First-principles data

Sc4Zn3Ga [Im-3m, No. 229]
functional: DFT-r2SCAN
volume: 18 Å³ per atom

GaAlAsSb [R3m]
functional: DFT-PBEsol
volume: 26 Å³ per atom

InAlSe2 [C2/c]
functional: r2SCAN+rVV10
volume: 26 Å³ per atom

Sc5RhIr4 [P4/mmm]
functional: DFT-r2SCAN
volume: 17 Å³ per atom

In3GaAs2Sb2 [C2/m]
functional: DFT-HSE06
volume: 24 Å³ per atom

monoclinic cadmium metasilicate
functional: RPBE
volume: 14 Å³ per atom
expt.: volume 12.62 Å³/atom (293 K, diffraction)

rock salt hafnium(IV) carbide
functional: DFT-HSE06
volume: 12 Å³ per atom

TiTa3C2 [P3m1, No. 156]
functional: DFT (LDA)
volume: 13 Å³ per atom

ScZrP2 [I4_1/amd, No. 141]
functional: DFT-PBEsol
volume: 18 Å³ per atom

MgCu2Ag [P3, No. 143]
functional: DFT-r2SCAN
volume: 15 Å³ per atom

Rb2K2ZnBi2 [R-3m]
functional: DFT-r2SCAN
volume: 47 Å³ per atom

CsCl-type YAl
functional: DFT-PBEsol
volume: 23 Å³ per atom

Mo3IrCuAl3 [P3m1, No. 156]
functional: PET-OMAD-S (machine-learned potential)
volume: 15 Å³ per atom

K2TeI3Br [Fmm2, No. 42]
functional: PET-MAD-S 1.6 (machine-learned potential)
volume: 42 Å³ per atom

Pt3Ge [I4/mcm]
functional: DFT-PBEsol
volume: 15 Å³ per atom

ZrTiC [C2/m, No. 12]
functional: PET-OMAD-S (machine-learned potential)
remark: doubtful: this method may have relaxed the cell to another structure than the given one
volume: 15 Å³ per atom